Computed values

CsSb(PO4)2 [P-3]
functional: r²SCAN
volume per atom: 15.7 Å3/atom
expt.: volume 15.50 Å³/atom (293 K, diffraction)

Rb₃NpO₄(OH)₂·H₂O [P2₁/c]
functional: r²SCAN
volume per atom: 14.6 Å3/atom

AgAuGa₂Se₄ [I4̄]
functional: r²SCAN+rVV10
volume per atom: 24.3 Å3/atom

EuOsRhB₂ [F222]
functional: r²SCAN
volume per atom: 15.0 Å3/atom